Calculated properties

We ran r2SCAN on Y4Mg3Ru [P4/mmm] and found that its hull distance is 21 meV atom⁻¹, its cohesive energy E<sub>c</sub> is 3.67 eV atom⁻¹, its density of states at the Fermi level is 0.72 per eV per atom, its unrenormalized Sommerfeld coefficient γ<sub>0</sub> is 13.60 mJ/(mol K²) and its calculated density is 4.28 g/cm³. When monoclinic Ba<sub>8</sub>Ag<sub>2</sub>Au [C2/m] is calculated with r2SCAN, the hull distance is 28 meV atom⁻¹, the cohesive energy E<sub>c</sub> is 2.54 eV atom⁻¹, the density of states at the Fermi level is 0.84 per eV per atom, the unrenormalized Sommerfeld coefficient γ<sub>0</sub> is 21.8 mJ/(mol K²), the calculated density is 4.38 g/cm³ and the heat of formation with spin-orbit effects included is -0.228 eV atom⁻¹. When La4YN5 [I4] is calculated with r2SCAN, the constant-volume heat capacity at 50 K is 56 J/(mol K), the constant-volume heat capacity at 100 K is 127 J/(mol K), the constant-volume heat capacity at 200 K is 197 J/(mol K), the constant-volume heat capacity at 298 K is 222 J/(mol K), the constant-volume heat capacity at 600 K is 242 J/(mol K) and the constant-volume heat capacity at 1000 K is 247 J/(mol K). When orthorhombic AgCuRuO<sub>4</sub> [Imma] is calculated with r2SCAN, the hull distance is 33 meV atom⁻¹, the cohesive energy E<sub>c</sub> is 4.26 eV atom⁻¹, the density of states at the Fermi level is 0.02 per eV per atom, the unrenormalized Sommerfeld coefficient γ<sub>0</sub> is 0.35 mJ/(mol K²) and the calculated density is 6.60 g/cm³. When rhombohedral V<sub>3</sub>Fe<sub>4</sub> [R-3] is calculated with r2SCAN, the hull distance is 45 meV atom⁻¹, the cohesive energy E<sub>c</sub> is 4.74 eV atom⁻¹, the density of states at the Fermi level is 0.64 per eV per atom, the unrenormalized Sommerfeld coefficient γ<sub>0</sub> is 10.57 mJ/(mol K²) and the calculated density is 7.14 g/cm³. When tetragonal Y<sub>2</sub>IrPd [P4/mmm] is calculated with r2SCAN, the hull distance is 21 meV atom⁻¹, the cohesive energy E<sub>c</sub> is 5.77 eV atom⁻¹, the density of states at the Fermi level is 0.43 per eV per atom, the unrenormalized Sommerfeld coefficient γ<sub>0</sub> is 4.04 mJ/(mol K²), the calculated density is 9.62 g/cm³ and the heat of formation with spin-orbit effects included is -0.888 eV atom⁻¹. We ran r2SCAN on rhombohedral EuAmO<sub>4</sub> [R-3m] and found that its cohesive energy E<sub>c</sub> is 5.57 eV atom⁻¹, its density of states at the Fermi level is 0.31 per eV per atom, its unrenormalized Sommerfeld coefficient γ<sub>0</sub> is 4.32 mJ/(mol K²), its calculated density is 9.78 g/cm³ and its heat of formation with spin-orbit effects included is -3.026 eV atom⁻¹. When cubic V (vanadium) [Im-3m] is calculated with r2SCAN, the constant-volume heat capacity at 50 K is 5.1 J/(mol K), the constant-volume heat capacity at 100 K is 14.7 J/(mol K), the constant-volume heat capacity at 200 K is 21.6 J/(mol K), the constant-volume heat capacity at 298 K is 23.3 J/(mol K), the constant-volume heat capacity at 600 K is 24.5 J/(mol K) and the constant-volume heat capacity at 1000 K is 24.8 J/(mol K). Experimentally, it has a heat capacity of 25.5 J/(mol K) (273 to 373 K). When tetragonal CaLaSe<sub>2</sub> [I4<sub>1</sub>/amd] is calculated with r²SCAN+rVV10, the hull distance is 53 meV atom⁻¹, the cohesive energy E<sub>c</sub> is 5.21 eV atom⁻¹, the density of states at the Fermi level is 0.39 per eV per atom, the unrenormalized Sommerfeld coefficient γ<sub>0</sub> is 3.72 mJ/(mol K²) and the calculated density is 5.18 g/cm³. We ran r2SCAN on orthorhombic Zr<sub>11</sub>Co<sub>4</sub>Ga<sub>9</sub> [Cmmm] and found that its hull distance is 71 meV atom⁻¹, its cohesive energy E<sub>c</sub> is 5.00 eV atom⁻¹, its density of states at the Fermi level is 0.42 per eV per atom, its unrenormalized Sommerfeld coefficient γ<sub>0</sub> is 24.0 mJ/(mol K²) and its calculated density is 7.37 g/cm³. We ran r2SCAN on andalusite (Al<sub>2</sub>SiO<sub>5</sub>) and found that its constant-volume heat capacity at 50 K is 6.4 J/(mol K), its constant-volume heat capacity at 100 K is 30.4 J/(mol K), its constant-volume heat capacity at 200 K is 84.0 J/(mol K), its constant-volume heat capacity at 298 K is 121.6 J/(mol K), its constant-volume heat capacity at 600 K is 172.0 J/(mol K) and its constant-volume heat capacity at 1000 K is 188.0 J/(mol K). In experiments on Al2SiO5 (Pnnm), the heat capacity is 122.6 J/(mol K) (andalusite, 298 K, smoothed by fit to calorimetric data). We ran r²SCAN+rVV10 on rhombohedral Gd<sub>2</sub>TeI<sub>2</sub> [R-3m] and found that its hull distance is 35 meV atom⁻¹, its cohesive energy E<sub>c</sub> is 4.33 eV atom⁻¹, its density of states at the Fermi level is 0.32 per eV per atom, its unrenormalized Sommerfeld coefficient γ<sub>0</sub> is 3.80 mJ/(mol K²), its calculated density is 6.65 g/cm³ and its heat of formation with spin-orbit effects included is -1.519 eV atom⁻¹. When β-silver metavanadate (AgVO3) [Cm] is calculated with r2SCAN, the constant-volume heat capacity at 50 K is 24.5 J/(mol K), the constant-volume heat capacity at 100 K is 49.0 J/(mol K), the constant-volume heat capacity at 200 K is 80.0 J/(mol K), the constant-volume heat capacity at 298 K is 96.5 J/(mol K), the constant-volume heat capacity at 600 K is 115.5 J/(mol K) and the constant-volume heat capacity at 1000 K is 121.0 J/(mol K). When tetragonal CaSO<sub>4</sub> (calcium sulfate) [I4<sub>1</sub>/amd] is calculated with r2SCAN, the S at 298.15 K is 97.92 J/(mol K). In experiments on CaSO4 (insoluble anhydrite, Cmcm), the standard entropy is 106.7 J/(mol K) (298.15 K). We ran r2SCAN on hexagonal PtAg<sub>3</sub> [P-6m2] and found that its hull distance is 14 meV atom⁻¹, its cohesive energy E<sub>c</sub> is 3.60 eV atom⁻¹, its density of states at the Fermi level is 0.33 per eV per atom, its unrenormalized Sommerfeld coefficient γ<sub>0</sub> is 3.08 mJ/(mol K²), its calculated density is 13 g/cm³ and its heat of formation with spin-orbit effects included is -0.023 eV atom⁻¹. When monoclinic NiGe<sub>2</sub> (nickel digermanide) [C2/m] is calculated with PBEsol+DMFT, the γ<sub>el</sub> is 2.490 mJ/(mol K²). When tetragonal NbCo<sub>2</sub>Cu [P4/mmm] is calculated with r2SCAN, the hull distance is 112 meV atom⁻¹, the cohesive energy E<sub>c</sub> is 4.90 eV atom⁻¹, the density of states at the Fermi level is 0.15 per eV per atom, the unrenormalized Sommerfeld coefficient γ<sub>0</sub> is 1.36 mJ/(mol K²) and the calculated density is 9.30 g/cm³. We ran PET-OMAD-S (machine-learned potential) on M-yttrium tantalate (YTaO4) [C2/c] and found that its mean coefficient of linear thermal expansion at room temperature is 7.246 10⁻⁶/K, its Grüneisen parameter at room temperature is 1.299, its C<sub>p</sub> at room temperature is 115.50 J/(mol K) and its S at 298.15 K is 116.04 J/(mol K). When it is measured, the linear thermal expansion coefficient is 10 10⁻⁶/K (polycrystal, 298 to 1673 K, push-rod dilatometry). When YTaO4 (M' monoclinic, P2/c) is measured, the standard entropy is 115.6 J/(mol K) (powder, 298 K, cryogenic heat capacity measurements). We ran r2SCAN on the PdSn phase and found that its relative volume change upon formation from the pure elements is -8.48 %, its formation enthalpy is -111.0 kJ/mol, its energy with respect to the most stable combination of other phases is -14.6 kJ/mol, its elastic modulus (E) is 109 GPa, its B<sub>0</sub> is 110 GPa and its modulus of rigidity is 41 GPa. When tetragonal SrInSe<sub>2</sub> [P4/mmm] is calculated with r²SCAN+rVV10, the hull distance is 99 meV atom⁻¹, the cohesive energy E<sub>c</sub> is 3.92 eV atom⁻¹, the density of states at the Fermi level is 0.31 per eV per atom, the unrenormalized Sommerfeld coefficient γ<sub>0</sub> is 2.96 mJ/(mol K²) and the calculated density is 5.37 g/cm³. We ran r2SCAN on trigonal Zr<sub>2</sub>Rh<sub>12</sub>P<sub>7</sub> [P-3] and found that its hull distance is 71 meV atom⁻¹, its cohesive energy E<sub>c</sub> is 5.71 eV atom⁻¹, its density of states at the Fermi level is 0.65 per eV per atom, its unrenormalized Sommerfeld coefficient γ<sub>0</sub> is 32.1 mJ/(mol K²) and its calculated density is 9.14 g/cm³. When OsRuFe2P4 [Pm] is calculated with PBEsol+DMFT, the γ<sub>el</sub> is 12.768 mJ/(mol K²). When monoclinic ScNi<sub>4</sub> [C2/m] is calculated with r2SCAN, the hull distance is 0.0 meV atom⁻¹, the cohesive energy E<sub>c</sub> is 4.86 eV atom⁻¹, the density of states at the Fermi level is 0.80 per eV per atom, the unrenormalized Sommerfeld coefficient γ<sub>0</sub> is 9.40 mJ/(mol K²) and the calculated density is 7.45 g/cm³. When tetragonal LaCu<sub>4</sub>Al<sub>2</sub> [I4/mmm] is calculated with r2SCAN, the hull distance is 37 meV atom⁻¹, the cohesive energy E<sub>c</sub> is 4.13 eV atom⁻¹, the density of states at the Fermi level is 0.40 per eV per atom, the unrenormalized Sommerfeld coefficient γ<sub>0</sub> is 6.58 mJ/(mol K²) and the calculated density is 6.76 g/cm³. We ran r2SCAN on hexagonal Cu<sub>3</sub>Au [P6<sub>3</sub>/mmc] and found that its hull distance is 8 meV atom⁻¹, its cohesive energy E<sub>c</sub> is 3.81 eV atom⁻¹, its density of states at the Fermi level is 0.31 per eV per atom, its unrenormalized Sommerfeld coefficient γ<sub>0</sub> is 2.92 mJ/(mol K²), its calculated density is 12.36 g/cm³ and its heat of formation with spin-orbit effects included is -0.045 eV atom⁻¹. In experiments on Cu3Au (phase not stated), the formation enthalpy is -27.5 kJ/mol (298 K). In experiments on Cu3Au (Fm-3m), the Sommerfeld coefficient is 2.72 mJ/(mol K²) (disordered). When MgNi2Sb [Fm-3m] is calculated with r²SCAN, quasi-harmonic to first order, at constant pressure, with the electrons' part, if any, the C<sub>P</sub> (r²SCAN, T = 300 K) is 101.6 J/(mol K). When monoclinic MnNiSb<sub>4</sub> [P2/m] is calculated with r2SCAN, the hull distance is 51 meV atom⁻¹, the cohesive energy E<sub>c</sub> is 3.15 eV atom⁻¹, the density of states at the Fermi level is 0.39 per eV per atom, the unrenormalized Sommerfeld coefficient γ<sub>0</sub> is 5.46 mJ/(mol K²), the calculated density is 7.34 g/cm³ and the heat of formation with spin-orbit effects included is -0.138 eV atom⁻¹. When orthorhombic Ti<sub>5</sub>Sn [Cmmm] is calculated with PBEsol+DMFT, the γ<sub>el</sub> is 17.238 mJ/(mol K²). When Sr3Ge2B6O16 [P-1] is calculated with r2SCAN, the constant-volume heat capacity at 50 K is 62 J/(mol K), the constant-volume heat capacity at 100 K is 159 J/(mol K), the constant-volume heat capacity at 200 K is 302 J/(mol K), the constant-volume heat capacity at 298 K is 405 J/(mol K), the constant-volume heat capacity at 600 K is 564 J/(mol K) and the constant-volume heat capacity at 1000 K is 629 J/(mol K). We ran r²SCAN, harmonic, at constant volume on Ag6MnTaSe8 [F-43m] and found that its constant-volume heat capacity at 298 K (r2SCAN, harmonic approximation) is 382 J/(mol K). We ran r²SCAN, harmonic, at constant volume on orthorhombic BaCuScS<sub>3</sub> [Cmcm] and found that its constant-volume heat capacity at 298 K (r2SCAN, harmonic approximation) is 138.6 J/(mol K). We ran r²SCAN+U on orthorhombic Ag<sub>2</sub>Ni<sub>2</sub>O<sub>5</sub> [Fmmm] and found that its hull distance is 229 meV atom⁻¹, its density of states at the Fermi level is 0.34 per eV per atom, its unrenormalized Sommerfeld coefficient γ<sub>0</sub> is 7.11 mJ/(mol K²) and its calculated density is 6.91 g/cm³.